According to HLE17, P substituting for S (site 3 of 3) in Ba2HgS3 [Pnma] (8.33% P) has a net spin magnetisation per cell of 1 μ_B and a highest spin moment of any atom of 0.386 μ_B.

At the DFT (r2SCAN) level, LiNbO3-type lithium metatantalate shows a net magnetic moment μ of 0.00 μB per atom.

At the rVV10 level, C2N2O3 [Pnma] (remark: without LO-TO splitting) shows a top zone-centre optical mode of 2159 cm⁻¹.

At the DFT (r2SCAN) level, Ti8O13 [C2/m] (without spin polarization) shows a crystallographic density Dx of 4.34 g cm⁻³, a cohesion energy of 6.75 eV per atom and an electronic density of states at the Fermi level N(EF) of 0.425 per eV per atom.

According to DFT (r2SCAN), Pb(OH)I [Pnma] has an absolute value of eQV_zz/h at the iodine nucleus of 124 MHz and a frequency of the uppermost I NQR line of 37.2 MHz.

According to r²SCAN+SOC, hole carriers in laffittite (AgHgAsS3) has a S at carrier concentration 1e+18 cm⁻³ and T = 600 K of 715 μV/K, a S at carrier concentration 1e+19 cm⁻³ and T = 600 K of 517 μV/K, a S at carrier concentration 1e+20 cm⁻³ and T = 600 K of 322 μV/K and a S at carrier concentration 1e+21 cm⁻³ and T = 600 K of 143 μV/K.

At the r²SCAN+SOC level, ordered GeSe0.2S0.8 [C2/m] (remark: The undoped crystal's own electrons and holes change the coefficient by 10 μV/K or more up to 10¹⁸ per cm³ at 300 K, up to 10¹⁹ at 600 K and up to 10¹⁹ at 900 K, and the second set's often at heavier doping and lower temperature too. Those values hang on the gap, and on giving electrons and holes the same relaxation time. r2SCAN usually makes a gap too narrow. HSE06 gives these bands a gap of 0.14 eV) shows an undoped electrical conductivity over relaxation time at 300 K of 1.1 ×10¹⁸ per Ω m s, an undoped electrical conductivity over relaxation time at 600 K of 3.7 ×10¹⁸ per Ω m s and an undoped electrical conductivity over relaxation time at 900 K of 7.7 ×10¹⁸ per Ω m s.

At the HSE06+SOC level, electrons in Ag2HgSnSe2S2 [C2] shows a S at carrier concentration 1e+18 cm⁻³ and T = 600 K of -309 μV/K, a S at carrier concentration 1e+19 cm⁻³ and T = 600 K of -138 μV/K and a S at carrier concentration 1e+20 cm⁻³ and T = 600 K of -47 μV/K.

According to DFT-PBEsol, lithium hexahydridoplatinate(IV) [Fm-3m] (-2% uniaxial strain parallel to [110]) has an energy relative to the unstrained structure of 0.853 meV per atom and a uniaxial stress (+ tensile, − compressive) of -1.458 GPa.

According to r²SCAN shifted to the HSE06 gap, YBi2O4F [P4/mmm] has a static refractive index n(0) of 2.15, an electronic part of the relative permittivity (εel) of 4.63, a n(589 nm) of 2.24, a Δn (long-wavelength limit) of 0.015, a double refraction for 589 nm light of 0.068 and a direct optical absorption onset E_onset at 1 μm⁻¹ of 2.60 eV.

At the HISS level, Cr3Si-type Mo3Sn (-3% isotropic strain within the (001) plane) shows a mean density of states in a window of roughly ±0.2 eV centred on EF of 0.437 states/eV per atom, an energy relative to the unstrained structure of 53.38 meV per atom and an average in-plane normal stress (+ tensile, − compressive) of -18.36 GPa.

At the MS0 level, Fe3Sn2 [R-3m] shows a mean density of states in a window of roughly ±0.2 eV centred on EF of 0.399 states/eV per atom, a spin polarisation of the electronic states near the Fermi level of 9.60 % and a highest spin moment of any atom of 2.310 μ_B. In the lab, it shows an ordered moment of 2.02 μB (rhombohedral, for Fe, 4.2 K).

According to DFT (r2SCAN), ZrIr2 [I41/amd] has a maximum ρλ over the transport axes of 35.2 ×10⁻¹⁶ Ω m².

According to r²SCAN and r²SCAN+rVV10, C3H8ON2 [Fdd2] has a static relative permittivity of 3.1.

At the DFT (r2SCAN) level, SrCu(TeO3)2 [C2/c] (calculated at 300 K) shows a lattice contribution to the thermal conductivity parallel to a of 1.8 W m⁻¹ K⁻¹, a phonon thermal conductivity along b of 3.2 W m⁻¹ K⁻¹ and a κ_lat (c axis) of 2.2 W m⁻¹ K⁻¹.

According to DFT (r2SCAN), La5Ni2Bi [I4/mcm] has a local magnetic moment on Ni of 0.14 μ_B.

According to r²SCAN+rVV10, FrRb2Sb [Fm-3m] has a mean Bader basin volume V_Bader of Fr of 45.1 Å^3, a mean Bader basin volume V_Bader of Rb of 30.2 Å^3 and a mean Bader basin volume V_Bader of Sb of 69.7 Å^3.

According to hybrid DFT (HSE06), Rb2CaMgSb2 [P-4m2] (+0.5% uniaxial strain parallel to [001]) has an a-axis length of 5.112 Å, a lattice constant c of 8.640 Å, a crystallographic density Dx of 3.522 g cm⁻³, a mean nearest-neighbour (NN) spacing of 3.332 Å, a minimum first-shell coordination distance d_min of Mg of 3.065 Å and a longest Mg bond length in the first coordination shell of 3.065 Å.

At the Boltzmann equation in r²SCAN, with As's mass set to 31 level, MgBeSi2As4 [I-4] (temperature: 300, grain: 20, mass of: As, mass: 31.0) shows a coherence fraction κC/(κP + κC) at 300 K from r2SCAN BTE calculations with one element's mass modified of 0.34 %, a four-phonon contribution to the total scattering rate of heat-carrying phonons at 300 K with one element's mass modified (BTE, r2SCAN) of 6.9 %, a mean free path Λ50 at which the normalized cumulative κ_lat reaches 0.5 (r²SCAN BTE, one element's mass modified, T = 300 K) of 195.4 nm, a BTE-calculated LTC along the a axis at 300 K using r2SCAN with one element assigned a different mass of 29.45 W m⁻¹ K⁻¹, a r2SCAN lattice thermal conductivity κ_lat in the b direction at 300 K from the Boltzmann transport equation with one element's mass altered of 29.45 W m⁻¹ K⁻¹ and a lattice thermal conductivity along the c axis at 300 K (BTE, r2SCAN, one element's mass modified) of 30.28 W m⁻¹ K⁻¹.

According to DFT (r2SCAN), Nb6GaC4 [Cmcm] has a shear modulus of 137 GPa and a Young's modulus E of 345 GPa.

According to r²SCAN+SOC, holes in C4H14O6P2Sn [P21/c] (remark: The holes are so heavy that they may hop rather than move in bands, which the calculation assumes) has a S at carrier concentration 1e+18 cm⁻³ and T = 300 K of 718 μV/K, a S at carrier concentration 1e+19 cm⁻³ and T = 300 K of 519 μV/K, a S at carrier concentration 1e+20 cm⁻³ and T = 300 K of 320 μV/K and a S at carrier concentration 1e+21 cm⁻³ and T = 300 K of 121 μV/K.

According to r²SCAN+rVV10, V3Si2O8 [Cmce] has a shear modulus of 100 GPa and a Young's modulus E of 256 GPa.

According to DFT (r2SCAN), YAgO2 [P6_3/mmc] has a lowest optical phonon frequency at Γ (imaginary shown as negative) of 28.95 cm⁻¹, a mean clamped-ion dielectric constant of 4.600, a directionally averaged long-wavelength refractive index of 2.145 and a refractive index difference ne − no of -0.058.

According to r²SCAN+D3(BJ), magnesium orthogermanate [Imma] has a lowest optical phonon frequency at Γ (imaginary shown as negative) of 161.3 cm⁻¹, a mean clamped-ion dielectric constant of 3.155 and a directionally averaged long-wavelength refractive index of 1.776. When Mg2GeO4 (Fd-3m) is measured, the refractive index is 1.769 (powder, at 589 nm, grain immersion in white light).